Calculated properties

When the Mg-Ag-Zn compound MgAg4Zn3 (P4/mmm) is calculated with r²SCAN, the n(Ag 4d) per atom summed over filled states is 9.9, the occupied Ag 4d band center relative to the Fermi level is -5.42 eV, the n(Zn 3d) per atom summed over filled states is 10 and the occupied Zn 3d band center relative to the Fermi level is -7.78 eV. When PbZrO4 (P21212) (no spin) is calculated with r²SCAN, the computed smallest direct gap is 1.84 eV. We ran r²SCAN on the Fe-Ni-Ga compound FeNi9Ga2 (P4/mmm) and found that its volume dependence of the magnetic moment, ∂ln m/∂ln V is 0.66 and its B is 205 GPa. We ran HISS+SOC on the Mo-Cu-Al compound MoCu4Al (Cmmm) and found that its density of states within about 0.2 eV of the Fermi energy is 0.338 states/eV per atom. We ran r²SCAN+U on actinium neptunium oxide (Ac2NpO6) (Pnnm) and found that its formation energy per atom is -3.45 eV/atom. When a chemically disordered alloy of Y0.25La0.75CoO3 (Pnma) is calculated with r²SCAN+U, the site-averaged size of the atomic-sphere spin moment on cobalt is 2.90 μ_B and the site-averaged size of the atomic-sphere spin moment on oxygen is 0.05 μ_B. We ran r²SCAN on La3RuC3 (Cmcm) and found that its plasma energy ħω_p is 1.96 eV, its RMS Fermi velocity is 2.23 ×10⁵ m/s, its ρ0λ product is 30.7 ×10⁻¹⁶ Ω m², its ħω_p,min is 1.36 eV, its largest principal value of ωp is 2.45 eV and its ρλ product along the best axis is 20.7 ×10⁻¹⁶ Ω m². When Hf6ZnGa2 (P-62m) is calculated with r²SCAN, the unscreened Drude plasma energy is 4.11 eV, the minimum unscreened plasma energy over polarizations is 1.73 eV, the energy of the lowest-lying plasmon is 16.60 eV, the total solar absorptance of an opaque surface is 43 %, the visible light transmission (VLT) through a 10 nm film is 21 % and the width of the energy range where the principal components of Re ε differ in sign is 0.00 eV. We ran r²SCAN+U+rVV10 shifted to the HSE06 gap on CsCrGe2Br8 (P-3) and found that its refractive index for 589 nm light polarised normal to the c axis is 2.29 and its nc(589 nm) is 2.20. Experimentally, Rb2Ag4S3 (C2/m) has a = 17.88, b = 4.331, c = 11.849 Å (powder, Guinier X-ray diffraction, on the paper's own axes). When Rb2Ag4S3 (C2/m) is calculated with r²SCAN, the cell parameter a is 18.08 Å, the b-axis length is 4.301 Å, the c-axis lattice parameter is 11.85 Å and the β angle of the conventional unit cell is 108.4 °. When BiF3 (Pnma) is calculated with r²SCAN, the Fröhlich coupling constant α for holes is 9.80 and the average ħω_LO is 51 meV. We ran r²SCAN on the Ni-Rh-Zn compound Ni2RhZn2 (C2/m) and found that its cell volume per atom is 12.2 A^3/atom. When ZnSnSbP (Cc) is calculated with r²SCAN+rVV10 and r²SCAN, the mean ε∞ is 14.03. We ran r²SCAN+U on CoV3(PO4)4 (P1) and found that its elastic constant C44 is 58.5 GPa, its elastic constant C55 is 44.2 GPa, its elastic constant C66 is 43.3 GPa, its elastic constant C14 is 0.1 GPa, its elastic constant C15 is 3.4 GPa and its elastic constant C16 is 1.0 GPa. When titanium tin oxide (Ti9SnO20) (C2/m) is calculated with r²SCAN, the n-type DOS effective mass is 4.1 m_e, the conduction-band effective DOS at 300 K is 2.1e+20 cm^-3, the splitting between the lowest and second-lowest conduction bands is 0.01 eV, the hole effective mass is 1.9 m_e, the mdh* is 2.0 m_e and the 300 K effective density of valence-band states NV is 7e+19 cm^-3. We ran r²SCAN on Ag3S2Br2 (C2/m) and found that its width of the energy range where the principal components of Re ε differ in sign is 0.34 eV and its average interband dielectric loss factor ε″ over the 800–2500 nm band is 5.9. We ran r²SCAN on the Y-Ru-Pt compound Y3Ru2Pt (P4/mmm) and found that its cell volume per atom is 20.0 A^3/atom. When MnSi(BO3)2 (R-3) (T = 600 K) is calculated with r²SCAN+U, the a-axis phonon thermal conductivity κph is 8.6 W/m-K, the phonon thermal conductivity along b is 8.6 W/m-K and the κ_lat (c axis) is 4.7 W/m-K. When Cu2CdSiSe4 (I-42m) is calculated with r²SCAN, the formation energy per atom is -0.47 eV/atom. When niobium zirconium tantalum germanide (NbZrTa2Ge2) (I4mm) is calculated with r²SCAN, the formation energy per atom is -0.56 eV/atom. We ran r²SCAN+rVV10 on Fd-3m Pd13Te3 (111) grown on Pm-3m TbZn (111) and found that its work of separation is 4.41 J m-2, its shortest distance across the interface is 2.44 Å and its contact potential is 1.94 eV. When the La-Y-Pd compound LaYPd6 (P4/mmm) is calculated with r²SCAN, the absorptive part of the interband relative permittivity at 0.5 eV is 12, the absorptive part of the interband relative permittivity at 0.75 eV is 2.5, the absorptive part of the interband relative permittivity at 1 eV is 1.2, the absorptive part of the interband relative permittivity at 1.25 eV is 0.91, the absorptive part of the interband relative permittivity at 1.5 eV is 3.8 and the absorptive part of the interband relative permittivity at 2 eV is 17. We ran HSE on K2MnSe2 (Ibam) and found that its computed VBM–CBM gap is 3.27 eV. When cadmium zinc telluride (CdZnTe2) (I-42d) is calculated with r²SCAN with the gap of HSE06, with independent particles, the film extinction coefficient at 365 nm is 0.72 and the film refractive index at 365 nm is 3.67.